Calculations on ZnAu4Ba8 [C2/m] with r2SCAN yield a calculated band-gap energy of 0.0 eV.

With r2SCAN, we obtain for ordered Cs0.5Rb0.5AsF4 [C2] a calculated band-gap energy of 5.2 eV.

With r²SCANh, we obtain for ordered Cs0.5K0.25Rb0.25CaSb [I4mm] (-1% uniaxial strain parallel to [100]) a calculated band-gap energy of 2.4 eV.

With HSE06, we obtain for K8Pd6SiSe12F6 [R-3m] a calculated band-gap energy of 1.6 eV.

Calculations on NpLi2O4 [Imma] with HSE06 yield a calculated band-gap energy of 3.5 eV.

Calculations on LiCl2 [P-1] with r²SCAN+rVV10 yield a calculated band-gap energy of 3.0 eV.

Calculations on AgInS2 [Pna21] with HSE06 yield a calculated band-gap energy of 1.6 eV. Measurements on it find a band gap of 1.98 eV (300 K, polarized electroreflectance).

Calculations on BaLa2MnS5 [I4/mcm] (spins alternating (101) planes) with PBE0 yield a calculated band-gap energy of 3.0 eV.

Calculations on Zn2MgSe3 [Cc] with r2SCAN yield a calculated band-gap energy of 2.3 eV.

With HSE06, we obtain for CaPdGa2Ge [I4mm] a calculated band-gap energy of 0.0 eV.

Calculations on Ti3S3Se2Te [P3m1] with optPBE-vdW yield a calculated band-gap energy of 0.0 eV.

With r²SCANh, we obtain for rock-salt SrS [Fm-3m] (on the r2SCAN+rVV10 structure) a calculated band-gap energy of 3.5 eV. In the lab, it shows a band gap of 4.1 eV (298 K).